{"formula": "(100)-oriented Ag1 O7 Sb1 Se2 surface", "sg": "Cmcm, #63", "case": "outermost layer Se, subsurface O", "xc": "r²SCAN+rVV10", "displacement of surface selenium atoms away from the middle of the slab [angstrom]": -0.08}
{"formula": "Ag1 Ba1 Mg3", "sg": "P6_3/mmc, #194", "xc": "r2SCAN", "Mg–Ag nearest-neighbor distance [angstrom]": 2.76, "Ba–Mg nearest-neighbor distance [angstrom]": 3.63}
{"formula": "Al3 Mn1 N4", "sg": "P-43m, #215", "xc": "r2SCAN", "minimum principal-axis plasma energy ħω_p,min [eV]": 2.34, "ratio of the two largest principal plasma energies (smaller/larger)": 1, "flat-surface solar absorptance [%]": 74, "daylight transmittance at a film thickness of 200 nm [%]": 46, "plasmonic figure of merit −ε′/ε″ at 555 nm": 0.00, "optical reflectivity at a wavelength of 555 nm [%]": 7}
{"formula": "ZnPo", "sg": "F-43m", "xc": "HSE06", "theoretical direct band gap [eV]": 0.47}
{"formula": "Cs1 Hg1 Sb1", "sg": "R3m, #160", "xc": "PET-OMat-S (machine-learned potential)", "mean atomic volume [A^3/atom]": 44.8}
{"formula": "monoclinic Li2SnO3", "sg": "C2/c", "xc": "r2SCAN", "hydrogenic donor binding energy [meV]": 26.1, "effective donor Bohr radius aD [angstrom]": 14.3, "total (electronic + ionic) dielectric constant ε0 for screening of a point charge": 19.0}
{"formula": "Be2 Mg1 Te3", "sg": "Cc, #9", "case": "p-type carriers", "xc": "HSE06+SOC", "thermopower S with 1e+18 carriers/cm³ at 900 K [μV/K]": 625, "thermopower S with 1e+19 carriers/cm³ at 900 K [μV/K]": 427, "thermopower S with 1e+20 carriers/cm³ at 900 K [μV/K]": 238, "thermopower S with 1e+21 carriers/cm³ at 900 K [μV/K]": 89}
{"formula": "Mn3Co4Al", "sg": "I4/mmm", "case": "(213) surface", "xc": "r2SCAN", "surface formation energy [J m-2]": 2.49}
{"formula": "alpha-tin selenide", "experiment": "bulk modulus = 39.8 GPa (GeS-type orthorhombic (Phase I), powder, 300 K, EOS fit to synchrotron XRD P-V data)", "xc": "r²SCAN+rVV10", "linear pressure coefficient of Eg [meV/GPa]": -98.4, "theoretical volume deformation potential of the band gap aV [eV]": 2.83, "theoretical change in the smallest direct energy gap per unit volumetric strain [eV]": 4.38, "hydrostatic bulk modulus [GPa]": 28.8}
{"formula": "Sn(100) on Hf-ended SrHfO3(010) (orthorhombic perovskite structure)", "xc": "r²SCAN+rVV10", "remark": "this method failed a lab check: a work of adhesion's change between two substrates", "work of separation (WoS) [J m-2]": 0.70, "work of adhesion Wad (at most 2γ_metal) [J m-2]": 0.70, "wetting angle [°]": 80}
{"formula": "Cd1 In1 Sb1 Te1", "sg": "R3m, #160", "xc": "HSE06", "p-type Fermi surface complexity factor calculated with the HSE06 hybrid functional": 1.2, "hole mass mh along the lowest-mass direction with the HSE06 hybrid functional [m₀]": 0.17, "largest eigenvalue of the HSE06 hole effective mass tensor [m₀]": 0.86, "HSE06 minimum direct VB1–VB2 splitting near the VBM [eV]": 0.09, "assured p-type complexity factor at the HSE06 level": 1.2, "assured hole density-of-states effective mass (HSE06) [m₀]": 0.26}
{"formula": "ordered Al0.6Ga0.4Sb0.4As0.6", "sg": "Cm, #8", "case": "-0.5% biaxial strain in the (001) plane", "xc": "HSE06", "minimum optical phonon frequency ω_min at the Γ point (imaginary modes negative) [cm^-1]": 56.90}
{"formula": "zinc-blende CdTe", "sg": "F-43m", "case": "+2% biaxial strain in the (110) plane", "experiment": "unstrained CdTe (F-43m): band gap = 1.44 eV", "xc": "HSE06", "theoretical bandgap energy [eV]": 1.31}
{"formula": "HgZr3N2", "sg": "P-6m2", "xc": "r2SCAN", "net spin moment [μ_B/atom]": 0.00}
{"formula": "Hf1 Pd4 Sc1 Si2", "sg": "Amm2, #38", "xc": "r2SCAN", "mean Sc Bader volume [Å3]": 10.7, "mean Hf Bader volume [Å3]": 13.8, "mean Pd Bader volume [Å3]": 19.0, "mean Si Bader volume [Å3]": 13.1}
{"formula": "Bi1 O5 Ta1", "sg": "P-1, #2", "xc": "r2SCAN", "E_form [eV/atom]": -1.91}